r²SCAN+rVV10 run on PbHfO4 (space group P-421m, No. 113) finished: formation energy = -2.39 eV per atom
r²SCAN+rVV10 run on CaLu2Po4 (space group Cmmm, No. 65) finished: density = 8.58 g/cm³, cohesive energy = 4.23 eV/atom, states at Fermi level = 0.023 per eV per atom
PET-OMat-S (machine-learned potential) run on Ga2AlN3 (space group Imm2, No. 44) finished: volume = 11.4 Å³ per atom
GGA-PBE run on Ti3MoC2Se2 (space group P3m1) finished: density = 6.43 g/cm³, energy above competing phases = 63 meV/atom, cohesive energy = 6.22 eV/atom, states at Fermi level = 0.57 per eV per atom
GGA-PBE run on Sr2PdO3 (space group Immm, No. 71) (remark: doubtful: it includes the strain energy of another functional's geometry) finished: formation energy = -2.04 eV per atom
r2SCAN meta-GGA run on Tl5BiO4 (space group P-1, No. 2) finished: density = 9.02 g/cm³, energy above competing phases = 28 meV/atom, cohesive energy = 3.20 eV/atom
PET-OMat-S+D3(BJ) (machine-learned potential) run on HfZrSe4 (space group P21/m, No. 11), isolated sheet, number of layers: 1 finished: cleavage energy = 0.43 J/m²
PBEsol+DMFT at 600 K with a fixed double counting, paramagnetic run on TiMn2Au2 (space group I4/mmm, No. 139), double counting: fixed, kelvin: 600 finished: paramagnet's gap by DMFT = 0.0 eV, paramagnet's largest lasting local moment along one axis by DMFT = 3.7 μB, largest instantaneous local moment along one axis by DMFT = 3.78 μB
GGA-PBEsol run on face-centered cubic silver finished: density = 10.76 g/cm³, mean distance to the nearest neighbour = 2.866 Å, lattice constant a = 4.053 Å, mean distance from Ag to its 12 nearest neighbours = 2.866 Å [measured: density = 10.5 g/cm³ (cubic close-packed), a = 4.09 Å (fcc)]
PBE+D3 run on SbBrF2 (space group C2, No. 5) finished: volume = 24.7 Å³ per atom
r2SCAN meta-GGA run on SrRuCdH6 (space group F-43m, No. 216) finished: computed band gap = 2.95 eV
r²SCAN with independent particles and HSE06's gap, at long wavelengths run on NaSbBr2F2 (space group P-1, No. 2), gap: HSE06, wavelength: 589, thickness: 500 finished: long-wave refractive index by independent particles = 1.96, long-wave birefringence by independent particles = 0.421
r2SCAN meta-GGA run on palladium trifluoride (space group P42nm, No. 102) finished: volume = 13.6 Å³ per atom [measured: PdF3 (R-3c): volume = 12.78 Å³/atom (diffraction)]
r²SCAN+U run on CoFe5O8 (space group Pmna, No. 53) finished: formation energy = -1.63 eV per atom
G0W0 with the Bethe-Salpeter equation (from r²SCAN) run on Rb2SiH6 (space group Fm-3m, No. 225) finished: energy of the lowest direct exciton by G0W0 and the Bethe-Salpeter equation = 4.51 eV, computed binding energy of the exciton that the optical gap counts = 0.76 eV
PBE+D3(BJ) run on KNa2AsO4 (space group I-42m, No. 121) (remark: doubtful) finished: hole mass (harmonic mean over directions) = 4.355 m_e
r²SCAN+rVV10 run on BaCrSe3 (space group P21/c, No. 14) finished: density = 5.13 g/cm³, energy above competing phases = 42 meV/atom, cohesive energy = 4.17 eV/atom
GGA-PBEsol run on rhombohedral germanium telluride (remark: without LO-TO splitting) finished: highest zone-center phonon frequency = 122 cm⁻¹ [measured: highest zone-centre phonon = 123 cm⁻¹ (Raman)]
GGA-PBEsol run on Ba2CuO2Cl (space group R-3m, No. 166), [0001] axis strained by +1.5%, remaining dimensions unchanged finished: computed smallest direct gap = 2.328 eV
r²SCAN+rVV10 run on SnNb2Se4 (space group R-3m) finished: density = 6.47 g/cm³, energy above competing phases = 19 meV/atom, cohesive energy = 4.85 eV/atom, states at Fermi level = 0.61 per eV per atom
GGA-PBEsol run on antifluorite rubidium selenide, (001) biaxial strain, ε = +1.2% finished: volume = 42.5 Å³ per atom [measured: unstrained Rb2Se (Fm-3m): volume = 42.97 Å³/atom (diffraction)]
r²SCAN+D4 run on mercuric chloride (space group R-3m, No. 166) finished: highest vibration at Γ, without the longitudinal shift = 217 cm⁻¹, frequency of the strongest Raman line = 64 cm⁻¹, scattering efficiency of the strongest Raman line above 50 cm⁻¹ = 3735.1 10⁻⁹ per cm and steradian, scattering efficiency of all the Raman lines above 50 cm⁻¹, longitudinal ones aside = 4576.9 10⁻⁹ per cm and steradian, share of the strongest Raman line in the area of all above 50 cm⁻¹, longitudinal ones aside = 82 %
r²SCAN+U run on NaCoF3 (space group Pnma, No. 62) finished: density = 3.94 g/cm³, energy above competing phases = -10 meV/atom
r²SCAN linear response, Monte Carlo run on rhombohedral FeF3 (space group R-3c), transition: Néel finished: Néel temperature by linear response = 489 K [measured: Néel temperature = 362.4 K (rhombohedral, Mossbauer)]